Computed values

Mn₂C (Pnnm, #58) | r2SCAN | largest local moment 2.55 Bohr magnetons | magnetic polarization J 1.95 T | absolute value of the spin polarization at EF 13 % | ferromagnetic stabilization energy relative to the lowest competing magnetic order 75 meV per magnetic atom
WMoO4 (P2/c) | r2SCAN+U | largest local moment 1.75 Bohr magnetons | magnetic polarization J 0.00 T
Fe₄Al₃Ge (P4/mmm, #123) | r2SCAN | largest local moment 2.17 Bohr magnetons | magnetic polarization J 0.00 T | absolute value of the spin polarization at EF 0.00 % | ferromagnetic stabilization energy relative to the lowest competing magnetic order -26 meV per magnetic atom
BaZnMoF₇ (P2₁/c, #14) | r2SCAN+U (remark: the magnetic order is undecided) | largest local moment 1.71 Bohr magnetons | magnetic polarization J 0.00 T | ferromagnetic stabilization energy relative to the lowest competing magnetic order 0.0 meV per magnetic atom
SrLa₅Ni₂N₆ (P4mm, #99) | r2SCAN (remark: the magnetic order is undecided) | largest local moment 0.48 Bohr magnetons | magnetic polarization J 0.06 T | absolute value of the spin polarization at EF 74 % | ferromagnetic stabilization energy relative to the lowest competing magnetic order 4 meV per magnetic atom
MnFeAl4 (P4/mmm) | r2SCAN+rVV10 | largest local moment 2.87 Bohr magnetons | magnetic polarization J 0.00 T | absolute value of the spin polarization at EF 0.00 % | ferromagnetic stabilization energy relative to the lowest competing magnetic order -12 meV per magnetic atom
ZrV₃O₉ (Cc, #9) | r2SCAN+U (remark: the magnetic order is undecided) | largest local moment 0.58 Bohr magnetons | magnetic polarization J 0.05 T | ferromagnetic stabilization energy relative to the lowest competing magnetic order 0.0 meV per magnetic atom
Fe₇Rh₂Ga (P4/mmm, #123) | PBEsol | largest local moment 2.79 Bohr magnetons | magnetic polarization J 1.74 T | absolute value of the spin polarization at EF 25 % | ferromagnetic stabilization energy relative to the lowest competing magnetic order 14 meV per magnetic atom
FePd₂ (Fddd, #70) | r2SCAN | largest local moment 3.47 Bohr magnetons | magnetic polarization J 1.06 T | absolute value of the spin polarization at EF 35 % | ferromagnetic stabilization energy relative to the lowest competing magnetic order 143 meV per magnetic atom
Co2Pd14S7 (P-43m) | r2SCAN (remark: the magnetic order is undecided) | largest local moment 2.00 Bohr magnetons | magnetic polarization J 0.13 T | absolute value of the spin polarization at EF 17 % | ferromagnetic stabilization energy relative to the lowest competing magnetic order 0.0 meV per magnetic atom
tetragonal CrB (I41/amd) | r2SCAN (remark: the magnetic order is undecided) | largest local moment 0.45 Bohr magnetons | magnetic polarization J 0.00 T | absolute value of the spin polarization at EF 0.00 % | ferromagnetic stabilization energy relative to the lowest competing magnetic order -2 meV per magnetic atom
GdMoO₅ (P2₁/c, #14) | r2SCAN (remark: the magnetic order is undecided) | largest local moment 6.85 Bohr magnetons | magnetic polarization J 0.00 T | ferromagnetic stabilization energy relative to the lowest competing magnetic order -1 meV per magnetic atom
Fe₃CoAl₄ (I4/mmm, #139) | r2SCAN (remark: the magnetic order is undecided) | largest local moment 2.22 Bohr magnetons | magnetic polarization J 0.39 T | absolute value of the spin polarization at EF 70 %
pyrochlore gadolinium ruthenate | r2SCAN (remark: the magnetic order is undecided) | largest local moment 6.83 Bohr magnetons | magnetic polarization J 0.00 T
GdTaO4 (P2/c) | r2SCAN+rVV10 | largest local moment 6.87 Bohr magnetons | magnetic polarization J 0.00 T | ferromagnetic stabilization energy relative to the lowest competing magnetic order -1 meV per magnetic atom; vs measured: GdTaO4 (C2/c): saturation moment per atom 1.147 μB (powder, saturating magnetisation at 2 K and 9 T)
CaYMn₄Ge₄ (P4/mmm, #123) | r2SCAN | largest local moment 3.57 Bohr magnetons | magnetic polarization J 0.00 T | absolute value of the spin polarization at EF 0.00 % | ferromagnetic stabilization energy relative to the lowest competing magnetic order -120 meV per magnetic atom
ScMoO4 (P2/c) | r2SCAN | largest local moment 0.43 Bohr magnetons | magnetic polarization J 0.00 T | ferromagnetic stabilization energy relative to the lowest competing magnetic order -5.5 meV per magnetic atom
LaNiMn₂N₃ (Immm, #71) | r2SCAN | largest local moment 3.11 Bohr magnetons | magnetic polarization J 0.00 T | absolute value of the spin polarization at EF 0.00 % | ferromagnetic stabilization energy relative to the lowest competing magnetic order -131 meV per magnetic atom
MnFeAs₂ (C2/m, #12) | r2SCAN | largest local moment 3.64 Bohr magnetons | magnetic polarization J 1.06 T | absolute value of the spin polarization at EF 27 % | ferromagnetic stabilization energy relative to the lowest competing magnetic order 9 meV per magnetic atom
Fe₅B₂ (C2/c, #15) | vdW-DF-cx | largest local moment 2.13 Bohr magnetons | magnetic polarization J 1.68 T | absolute value of the spin polarization at EF 31 % | ferromagnetic stabilization energy relative to the lowest competing magnetic order 71 meV per magnetic atom
CuAl₂O₄ (copper(II) aluminate) (I4₁/amd, #141) | r2SCAN+U | largest local moment 0.75 Bohr magnetons | magnetic polarization J 0.00 T | ferromagnetic stabilization energy relative to the lowest competing magnetic order -4 meV per magnetic atom
URuGa (P6̄2m, #189) | PBEsol | largest local moment 1.29 Bohr magnetons | magnetic polarization J 0.32 T | absolute value of the spin polarization at EF 53 % | ferromagnetic stabilization energy relative to the lowest competing magnetic order 22 meV per magnetic atom
Sr7AuGa16Te16Se16 (P2) | r2SCAN | largest local moment 0.23 Bohr magnetons | magnetic polarization J 0.00 T | ferromagnetic stabilization energy relative to the lowest competing magnetic order -12 meV per magnetic atom
NaLaCr2O4 (P4/mmm) | r2SCAN+U | largest local moment 2.81 Bohr magnetons | magnetic polarization J 0.00 T | ferromagnetic stabilization energy relative to the lowest competing magnetic order -254 meV per magnetic atom